Computed values

PBEsol ΔSCF, scaled to measurement predicts that monoclinic YK₃H₆ (space group P2₁/c) has an estimated lowest 4f→5d absorption energy of Ce³⁺ of 2.35 eV.
r2SCAN+U gives SrLaMnTaO6 (space group Pc) an electric field gradient (EFG) Vzz at tantalum nuclei of -3.20 ×10²¹ V/m², an asymmetry parameter η of the Ta EFG tensor of 0.84, a modulus of the tantalum nuclear quadrupole coupling e²Qq/h of 246 MHz and a position of the highest-frequency peak in the tantalum NQR spectrum of 48.7 MHz.
DFT-r2SCAN predicts that orthorhombic In₃CuSc₂ (space group Pmm2) has a G of 40.5 GPa, a tensile modulus of 104 GPa, a Poisson's ratio σ of 0.28, a volumetric mass density of 6.59 g/cm3, a bulk modulus (K) of 76.7 GPa and a universal anisotropy index A^U of 0.15.
r2SCAN+rVV10 gives MgZr2N (space group R3m) a formation enthalpy of -1.0 eV/atom.
RPA+ on r2SCAN's orbitals gives migration of the nickel interstitial in zircon-type HfSiO₄ (charge state 0) (remark: this method missed its lab check) an Em along [0 0 1] of 0.13 eV.
DFT-r2SCAN predicts that amorphous In–Al–Zn–O (23.2 at.% In, 14.2 at.% Al, 3.3 at.% Zn and 59.3 at.% O) (remark: a learned potential made the glass) has an εs of 14.155.
DFT-r2SCAN gives monoclinic Sn₂Au₃Ag₄ (space group C2/m) an unscreened Drude plasma frequency ħω_p of 6.31 eV, a smallest eigenvalue of the unscreened plasma frequency tensor of 5.69 eV, a plasmonic FOM (−Re ε/Im ε) at 633 nm of 1.5, a solar absorptance αs (opaque) of 21 %, a visible light transmittance of a 10 nm film of 28 % and a width of the hyperbolic frequency range of 0.00 eV.
DFT-r2SCAN predicts that orthorhombic Mg₃PbSe₂Te₂ (space group Amm2) has a volume per atom of 31 Å3/atom.
DFT-r2SCAN gives hexagonal InGdO₃ (space group P6₃/mmc) a magnetization M of 0.0 Bohr magnetons per atom.
DFT-HSE06 gives the (100) surface of Ge4Se3S (space group Pmn21) (ending in Ge2SeS over Ge2Se2, from the bulk band edges) a conduction band minimum below the vacuum level of 3.5 eV.
DFT-HSE06 predicts that I-42d MgGeAs2(100) on I-42d ZnGeAs2(100), fit 2 (remark: not checked against measurements) has a valence band lineup (film measured from the substrate) of -0.38 eV and a conduction band lineup (film measured from the substrate) of 0.10 eV.
DFT-HSE06 predicts that trigonal InPt₂S₃ (space group P3̄m1) has a computed band-gap energy (incl. SOC) of 0.00 eV.
DFT-r2SCAN predicts that hexagonal Ti₅Ge₃ (space group P6₃/mcm) has a plasma frequency along the a axis of 2.1 eV and an ωp (E ∥ c) of 2.9 eV.
DFT-HSE06 predicts that AuIrS2 (space group R-3m) (+1% uniaxial strain along [0001]) has a computed direct gap Eg,dir of 2.515 eV, an E_strained − E_unstrained of 1.560 meV atom⁻¹ and a longitudinal stress in uniaxial tension (+) or compression (−) of 2.611 GPa.
DFT-r2SCAN gives cubic ZnPdZr₆ (space group Pm3̄) a bulk modulus of 108 GPa.
DFT-r2SCAN gives tetragonal RuSnSr₃O₇ (space group I4mm) a G of 80.0 GPa, a tensile modulus of 203 GPa, a Poisson's ratio σ of 0.27, a volumetric mass density of 6.02 g/cm3, a bulk modulus (K) of 148 GPa and a universal anisotropy index A^U of 0.19.
DFT-r2SCAN predicts that tetragonal Pd₃CoSc₄ (space group P4/mmm) has a G of 45.0 GPa, a tensile modulus of 119 GPa, a Poisson's ratio σ of 0.33, a volumetric mass density of 6.68 g/cm3, a bulk modulus (K) of 115 GPa and a universal anisotropy index A^U of 0.07.
r2SCAN+rVV10 predicts that Al₂O₃(0001) [R3̄c] deposited on YSF(0001) [P6₃/mmc] has a separation work of 1.79 J m⁻², a shortest interatomic distance across the interface of 1.73 Å and an interfacial dipole of -1.73 eV.
r2SCAN+U+rVV10 gives trigonal TcMnBr₆ (space group P3̄1m) a volume per atom of 29 Å3/atom.
revTPSS gives orthorhombic TiSc₃N₄ (space group Cmmm) a volume per atom of 11 Å3/atom.
DFT-r2SCAN gives K6Ti2O7 (space group P21/c) a highest linear electro-optical (Pockels) coefficient of 0.00 pm/V, a maximum electro-optic figure of merit n³r of 0.00 pm/V and a max. EO figure of merit n³r/εr (εr parallel to the field) of 0.00 pm/V.
PBEsol+DMFT gives monoclinic C₁₂H₂₀CoN₂O₁₂ (space group C2/m) (2 GPa) a max. long-lived d moment (PM state) of 2.864 μB and an instantaneous d-shell moment (maximum over sites) of 2.886 μB.
diffusion Monte Carlo on cohesion (with LDA's fixed nodes, against r2SCAN) gives Sr(OH)2 (space group Pnma) a DMC correction to E_coh of -0.05 eV/atom.
r2SCAN+U predicts that the (1 1 0) tetragonal Nb₂NiO₆ surface (space group P4₂/mnm) (terminated by 2 O over O) has a surface energy per unit area of 0.9 J m⁻².
DFT-r2SCAN predicts that Tm3Pt2Ga9 (space group Immm) has an average interband ε₂ between 800 and 2500 nm of 30.
DFT-HSE06 predicts that the (311) surface of Ni3In (space group Pm-3m) (4.4 Å film) has a density of states within about 0.2 eV of the Fermi energy of 0.344 states/eV per atom, a spin polarisation near the Fermi level of -4.04 % and a max. atomic spin moment ms of 0.974 μB.
DFT-r2SCAN predicts that hexagonal GaNiEr₃S₇ (space group P6₃) has a G of 40.2 GPa, a tensile modulus of 101 GPa, a Poisson's ratio σ of 0.26, a volumetric mass density of 5.95 g/cm3, a bulk modulus (K) of 69.6 GPa and a universal anisotropy index A^U of 0.02.
DFT-r2SCAN predicts that hexagonal BiTi₂As (space group P6₃/mmc) has an electric field gradient (EFG) Vzz at titanium nuclei of -0.83 ×10²¹ V/m², an asymmetry parameter η of the Ti EFG tensor of 0.00, a modulus of the titanium nuclear quadrupole coupling e²Qq/h of 4.95 MHz, a position of the highest-frequency peak in the titanium NQR spectrum of 1.06 MHz, an electric field gradient (EFG) Vzz at bismuth nuclei of -20.0 ×10²¹ V/m² and an asymmetry parameter η of the Bi EFG tensor of 0.00.
DFT-r2SCAN gives hexagonal AgMgY (space group P6̄2m) a resistivity–mean free path product along the worst axis of 22.1 ×10⁻¹⁶ Ω m².
DFT-r2SCAN gives rhombohedral Al₂In₂ScSb₅ (space group R3m) an average electron effective mass of 6.96 m0.
r2SCAN+rVV10 predicts that triclinic C₁₃H₁₀ClFO₃S₂ (space group P1̄) has an electron effective mass at 15° from [11̄0] of 3.0 m0, an electron effective mass at 18° from the c axis of 5.0 m0 and an electron effective mass at 23° from [110] of 9.5 m0.
DFT-r2SCAN predicts that cubic PtSiS (space group P2₁3) has an electric field gradient (EFG) Vzz at silicon nuclei of 4.02 ×10²¹ V/m², an asymmetry parameter η of the Si EFG tensor of 0.00, an electric field gradient (EFG) Vzz at sulfur nuclei of 0.98 ×10²¹ V/m², an asymmetry parameter η of the S EFG tensor of 0.00, a modulus of the sulfur nuclear quadrupole coupling e²Qq/h of 1.64 MHz and a position of the highest-frequency peak in the sulfur NQR spectrum of 0.822 MHz.